AlW in P4/nmm, on the lattice of WSi
functional: DFT-LDA
computed band gap: 0.00 eV

GaAlB2O6 in R-3
functional: r²SCAN
vibrational free energy (50 K): 110 meV/atom
vibrational free energy (100 K): 109 meV/atom
vibrational free energy (200 K): 106 meV/atom
vibrational free energy (298 K): 97 meV/atom
vibrational free energy (600 K): 43 meV/atom
vibrational free energy (1000 K): -77 meV/atom

ringwoodite (magnesium orthosilicate)
functional: HSE
computed band gap: 7.02 eV
experiment: Mg2SiO4 (Pnma): optical gap = 8.4 eV (optical absorption and reflectivity)

pyrite-type PtP2 in Pa-3, Pt vacancy
functional: r2SCAN with HSE06 band edges
remark: further charges may be stable
transition level above valence band (+1/0): 0.22 eV
transition level below conduction band (+1/0): 1.46 eV
transition level above valence band (0/-1): 0.56 eV
transition level below conduction band (0/-1): 1.12 eV
transition level above valence band (-1/-2): 0.84 eV
transition level below conduction band (-1/-2): 0.84 eV

ordered In0.5Al0.5Se in Cc, (0 1 0) surface, 13.0 Å film
functional: HSE
computed smallest direct gap: 1.995 eV

GaZnMn4N2 in P-6m2
functional: GGA-PBEsol
density of states within about 0.2 eV of the Fermi level: 0.633 states/eV per atom
spin polarisation near the Fermi level: -38.99 %
largest spin moment on one atom: 1.827 μB

La5Si3O13 in P63/m, (0001) surface, top layer La, then 3 O
functional: r²SCAN
surface energy: 0.74 J/m²

Sc4CCl5 in C2/m
functional: r²SCAN
absorption of a small sphere in water (400 to 700 nm): 21 μm²/μm³
absorption of a small sphere in water (700 to 1350 nm): 11 μm²/μm³

Bi2NiGaO6 in R3
functional: r2SCAN+U
quadrupole coupling size (Ga): 10.3 MHz
highest NQR line (Ga): 5.13 MHz

La3SnI3 in I4132, element: Sn
functional: r2SCAN+rVV10
range of the isomer shifts of ¹¹⁹Sn's sites: 0.00 mm/s
quadrupole splitting of ¹¹⁹Sn: 0.05 mm/s

Ru2LaPN in Cmcm
functional: r²SCAN
mean Bader basin volume (La): 18.6 Å³
mean Bader basin volume (Ru): 15.5 Å³
mean Bader basin volume (P): 15.2 Å³
mean Bader basin volume (N): 11.2 Å³

Y2MgAg in P4/mmm
functional: r²SCAN
volume: 25.6 Å³ per atom

BiLa6AsO12 in R-3
functional: r2SCAN+D3(BJ)-ATM
formation energy: -3.04 eV per atom

BiAgPb in P63mc, on the lattice of CdAgBi
functional: HSE
lowest optical phonon at the zone centre (negative if imaginary): 45.83 cm⁻¹

Ir2Ni3Co in Fddd
functional: r²SCAN
mean Bader charge (Co): 0.40 e
mean Bader charge (Ni): 0.19 e
mean Bader charge (Ir): -0.49 e

Co3Ge in Cmcm
functional: r²SCAN
unscreened plasma energy of free electrons: 5.26 eV
least unscreened plasma energy over polarisations: 4.67 eV
lowest plasmon: 20.36 eV
sunlight absorbed by an opaque piece: 39 %
daylight through a 10 nm film: 22 %
width of hyperbolic range: 0.00 eV

Ca2SrI6 in C2/m
functional: r2SCAN+rVV10
electron mass within layers: 0.58 m_e
electron density of states mass: 1.2 m_e
effective density of conduction states at 300 K: 3.5e+19 per cm³
distance to the next conduction band: 0.31 eV
hole mass: 0.96 m_e
hole mass within layers: 2.0 m_e

Na2Tl(CO3)(PO4) in P21/m
functional: r²SCAN
nearest neighbours (C–O): 1.25 Å
nearest neighbours (P–O): 1.53 Å
nearest neighbours (Tl–O): 2.21 Å
nearest neighbours (Na–O): 2.26 Å

CuV2Ti in P4mm
functional: r2SCAN+SOC
orbital moments (spins along c, Ti): -0.008 μB
orbital moments (spins along a, Ti): -0.007 μB

K3SbSeS3 in R3c, 121Sb Mössbauer spectrum
functional: r2SCAN+rVV10
isomer shift against InSb (Sb): 2.52 mm/s
quadrupole coupling (Sb): 0.28 mm/s
field gradient Vzz (Sb): -0.63 ×10²¹ V/m²
field gradient's asymmetry (Sb): 0.00

Zn8Zr3Sc in P3m1
functional: r²SCAN
resistivity times mean free path along worst axis: 19.1 ×10⁻¹⁶ Ω m²
spin polarisation of current: -33 %

Ta2CrFe in Fm-3m
functional: GGA-PBEsol
density of states within about 0.4 eV of the Fermi level: 0.669 states/eV per atom

ordered CaS0.5Se0.5 in P4/mmm
functional: GGA-PBEsol
lowest optical phonon at the zone centre (negative if imaginary): 98.26 cm⁻¹
mean electronic relative permittivity: 5.522
mean lattice thermal conductivity at 300 K: 12.67 W/(m K)
lattice thermal conductivity across the c axis at 300 K: 13.41 W/(m K)
lattice thermal conductivity along the c axis at 300 K: 11.19 W/(m K)
mean lattice thermal conductivity at 300 K with a single isotope of each element: 13.33 W/(m K)

fibrous red P in P-1, interstitial Cu, in the growth that favours it most
functional: r2SCAN+rVV10 with HSE06 band edges
formation energy with Fermi level in mid gap: 0.89 eV